First-principles data

| formula | space group | case | theory | remark | cell volume per atom [Å3/atom] | experiment |
|---|---|---|---|---|---|---|
| Sr₂LaPaO₆ | P2₁/c | - | r2SCAN meta-GGA | - | 17 | - |
| Sc₃GaO | Pm3̄m | - | GGA-PBEsol | - | 16 | - |
| MnTaGaC | P3̄m1 | - | GGA-PBEsol | - | 13 | - |
| AcSCl | F4̄3m | (111)-plane biaxial strain: +1% | r²SCAN+D4 | - | 29 | - |
| stannite Cu₂CdSnTe₄ | - | - | MACE-MPA-0 (machine-learned potential) | - | 31 | - |
| copper difluoride | Cmce | - | HSE06+D3(BJ) | - | 11 | CuF2 (P21/c): volume 11.45 Å³/atom (diffraction) |
| Cd₄MnFe₄Al₆S₂₀ | I4̄2m | - | r2SCAN meta-GGA | - | 22 | - |
| bixbyite-type dithulium trisulfide | - | - | RPBE | - | 25 | volume 24.35 Å³/atom (diffraction) |
| Ta₃C₂As | P6₃/mmc | - | r2SCAN meta-GGA | - | 13 | - |
| Cs₃WBr₈ | Cmc2₁ | - | r²SCAN+U+rVV10 | - | 37 | - |
| Ca₂MgO₃ | Immm | - | r2SCAN meta-GGA | - | 13 | - |
| Na4SeS | I41/amd | - | r²SCAN+rVV10 | - | 24 | - |
| Sr3Ca2Ir | C2/c | - | r²SCAN+rVV10 | - | 42 | - |
| Gd(NO₃)₃ | P2₁/c | - | r²SCAN+rVV10 | - | 13 | - |
| BaPtIn₅ | P4/mmm | - | r2SCAN meta-GGA | - | 26 | - |
| InGaS₂ | Ima2 | - | GGA-PBEsol | doubtful: two programs disagree under PBEsol | 23 | - |
| Ag₂Sb₂MnSe₆ | C2/c | - | GGA-PBEsol | - | 23 | - |
| KMgBi | P4/nmm | 2 GPa | DFT-LDA | - | 30 | - |
| CsFeScTe3 | P21/m | - | r²SCAN+rVV10 | - | 34 | - |
| C₂HI₅ | Pnma | 1.5 GPa | r²SCAN+rVV10+SOC | - | 28 | - |
| Zr2VFe3 | R-3m | - | r2SCAN meta-GGA | - | 15 | - |
| ScHf₂VC₄ | P2/m | - | BEEF-vdW | - | 12 | - |
| RbPrHgSe3 | Cmcm | - | r²SCAN+rVV10 | - | 31 | - |
| Mg₂Ru₅GaSi₂ | P4/mbm | - | r2SCAN meta-GGA | - | 15 | - |